Simulation summary

Os vacancy in Os2Si3 (space group Pbcn) (site 4c at 0 0.04 0.25) was studied in r2SCAN with HSE06 band edges (remark: further charges may be stable), where its (2+/0) thermodynamic transition level above the valence band edge equals 0.94 eV, its (2+/0) thermodynamic transition level below the conduction band edge equals 0.48 eV, its (0/2-) thermodynamic transition level above the valence band edge equals 1.03 eV and its (0/2-) thermodynamic transition level below the conduction band edge equals 0.39 eV.
LaIrCuGa5 (space group Imm2) was studied in r²SCAN, where its optical dielectric constant (real part, 633 nm) equals -1.5 and its imaginary permittivity ε″ at 633 nm equals 23.
Within r²SCAN, YNi4P3 (space group P4/mmm, tetragonal) is found to have a total magnetic moment per atom of 0.00 μB/atom.
As measured, MgH2 (Pbcn) has a bulk modulus of 44 GPa (295 K). γ-MgH2 (space group Pbcn, orthorhombic) was studied in r²SCAN, where its bulk elastic modulus equals 51 GPa.
Within r²SCAN, La2Ru2Ir3B4 (space group Fmmm, orthorhombic) is found to have an abs(CQ) for Ru of 79.7 MHz, a highest nuclear quadrupole resonance frequency of ruthenium of 23.5 MHz, a Vzz(B) of 0.74 ×10²¹ V/m², an electric field gradient asymmetry η at the boron nucleus of 0.59, an abs(CQ) for B of 0.730 MHz and a highest nuclear quadrupole resonance frequency of boron of 0.385 MHz.
Within r2SCAN+rVV10 shifted to the HSE06 gap, Sr3Si2P4 (space group C2/c, monoclinic) is found to have a long-wavelength index of refraction of 2.80, an electronic contribution to the dielectric constant of 7.82, a real refractive index (589 nm) of 3.34, a double refraction at long wavelengths of 0.167, a Δn at 589 nm of 0.345 and a direct absorption edge (α = 1 μm⁻¹) of 2.00 eV.
A Zr substitutional on Si in non-crystalline HfSiO4 was studied in HSE06 (remark: this method missed its lab check; a learned potential made the glass; only 2 of 6 sites gave a value), where its standard deviation of the site distribution of vertical levels for the -1 to 0 transition, referenced to the valence band top equals 0.26 eV.
Na2PbNpO6 (space group P21/c) was studied in HSE06, where its calculated minimum direct band gap equals 2.75 eV.
Within r2SCAN+rVV10 with HSE06 band edges, a S substitutional on Cl in HgCd3Cl8 (space group R-3m, rhombohedral) (18h site at (0.16, 0.84, 0.58)) is found to have a number of unpaired electrons (q = +3) of 0.00, a number of unpaired electrons (q = +1) of 0.00, a number of unpaired electrons (q = 0) of 1 and a number of unpaired electrons (q = -1) of 0.00.
the a-B0.9Si0.1O1.55–4H-SiC interface was studied in r2SCAN with hybrid band edges (remark: a learned potential made the glass; this method failed a lab check: barrier for electrons), where its conduction band offset (CBO, B0.9Si0.1O1.55 relative to 4H-SiC) equals 3.756 eV.
NaFe3O5 (space group F23, cubic) was studied in r2SCAN+U, where its calculated band gap equals 2.71 eV.
Within r²SCAN, La2TiVN5(100) surface (space group Cmc2_1, orthorhombic) (top layer La2TiVN5, then La2TiVN5, from the bulk band edges) is found to have an E_vac − E_CBM of 2.36 eV.
Within HSE06, BaGeF6 (space group Fm-3m) is found to have a calculated band gap of 8.67 eV.
Within DD-RSH-CAM with spin-orbit coupling, Rb3Y(AsO4)2 (space group P-3m1, trigonal) is found to have a calculated band gap of 8.24 eV.
Within r²SCAN, Ca7SnN6 (space group Ibam) is found to have a highest lattice vibrational frequency of 694 cm⁻¹, a ⟨ωph⟩ of 284 cm⁻¹, a first-moment Debye temperature of 544 K, a maximum phonon gap of 99 cm⁻¹, a zero-point energy (ZPE) of 52.8 meV per atom and a constant-volume specific heat (Cv, 298 K) of 0.606 J/g·K.
Within r²SCAN, Bi2CmO4Br (space group P4/mmm, tetragonal) is found to have an abs(CQ) for O of 4.30 MHz, a highest nuclear quadrupole resonance frequency of oxygen of 1.16 MHz, a Vzz(Br) of 2.10 ×10²¹ V/m², an electric field gradient asymmetry η at the bromine nucleus of 0.00, an abs(CQ) for Br of 15.7 MHz and a highest nuclear quadrupole resonance frequency of bromine of 7.83 MHz.